Computed values

compound, space group, functional, remark, result, measured
AgCrP2Se6, C2, r2SCAN+rVV10, -, calculated minimum direct band gap 0.96 eV, -
Nb3TeI7, P3m1, DFT-HSE06, -, calculated minimum direct band gap 1.17 eV; calculated Eg^SOC 1.08 eV; calculated SOC-corrected minimum direct gap 1.08 eV, -
strontium tantalum oxynitride (SrTaO2N), Pmc21, DFT-HSE06, -, calculated minimum direct band gap 2.32 eV; calculated Eg^SOC 2.24 eV; calculated SOC-corrected minimum direct gap 2.27 eV, "SrTaO2N (alloy, I4/mcm): band gap = 2.2 eV; SrTaO2N (tetragonal perovskite, I4/mcm): band gap = 2.1 eV (powder, diffuse reflectance)"
La2MoO6, I-42m, DFT-r2SCAN, -, calculated minimum direct band gap 4.07 eV, "band gap = 3.65 eV (powder, absorption edge from reflection spectrum)"
CsCdGaBr4, P21/m, r2SCAN+rVV10, -, calculated minimum direct band gap 3.13 eV, -
CdSnIrO6, P312, DFT-HSE06, -, calculated minimum direct band gap 1.69 eV, -
wurtzite zinc selenide, P63mc, DFT-r2SCAN, -, calculated minimum direct band gap 1.92 eV, band gap = 2.8 eV (wurtzite)
Er5Ru2O12, C2/m, DFT-HSE06, 4f levels left out, calculated minimum direct band gap 2.32 eV, -
In2TeSe4, I4/m, GW (G0W0@r2SCAN), -, calculated minimum direct band gap 2.47 eV; QP weight at the VBM 0.76; QP weight at the CBM 0.79; calculated Eg^SOC 2.26 eV; calculated SOC-corrected minimum direct gap 2.43 eV, -
K2TiO2Se, C2/c, DFT-HSE06, -, calculated minimum direct band gap 3.46 eV; calculated Eg^SOC 3.29 eV, -
orthorhombic-I HfO2, Pbca, GW (G0W0@r2SCAN), -, calculated minimum direct band gap 6.60 eV; QP weight at the VBM 0.78; QP weight at the CBM 0.83; calculated Eg^SOC 6.41 eV; calculated SOC-corrected minimum direct gap 6.58 eV, "HfO2 (monoclinic, P21/c): band gap = 5.7 eV; HfO2 (phase not stated): smallest direct gap = 5.9 eV"
LiCuSe, F-43m, DFT-HSE06, -, calculated minimum direct band gap 1.77 eV, -
NpB12H12, P1, DFT-r2SCAN, -, calculated minimum direct band gap 0.57 eV; calculated Eg^SOC 0.48 eV, -
C16H13BrO2S, P-1, DFT-HSE06, -, calculated minimum direct band gap 3.40 eV; calculated Eg^SOC 3.40 eV, -
Ba2TbNbO6, I4/m, DFT-PBEsol, 4f levels left out, calculated minimum direct band gap 3.17 eV, -
Rb6AgF8, P-1, DFT-HSE06, -, calculated minimum direct band gap 2.91 eV, -
Sr2CaPbBr8, P2/m, DFT-HSE06, -, calculated minimum direct band gap 4.84 eV; calculated Eg^SOC 3.84 eV; calculated SOC-corrected minimum direct gap 3.93 eV, -
Ca5Ge2As2, Cmce, r2SCAN+rVV10, -, calculated minimum direct band gap 0.23 eV, -
CuRh2O6, Pmn21, DFT-HSE06, -, calculated minimum direct band gap 0.83 eV, -
AgScSnS3, Cmcm, DFT-HSE06, -, calculated minimum direct band gap 2.06 eV; calculated Eg^SOC 1.61 eV; calculated SOC-corrected minimum direct gap 2.01 eV, -
orthorhombic palladium diselenide, -, HSE06+D3, -, calculated minimum direct band gap 1.17 eV; crystal density 7.02 g/cm3; E_hull (compound itself excluded from the hull) -57 meV/atom, density = 6.77 g/cm³ (distorted pyrite-type orthorhombic)
Tl2ZrS3, P21/m, GW (G0W0@r2SCAN), -, calculated minimum direct band gap 1.70 eV; QP weight at the VBM 0.76; QP weight at the CBM 0.75; calculated Eg^SOC 1.69 eV; calculated SOC-corrected minimum direct gap 1.69 eV, -
C15H14O6, P21, DFT-HSE06, -, calculated minimum direct band gap 4.87 eV; calculated Eg^SOC 4.82 eV, -
iridium disulfide (IrS2), Pnma, HSEsol, -, calculated minimum direct band gap 1.44 eV, "band gap = 0.9 eV (powder, 300 K, optical absorption)"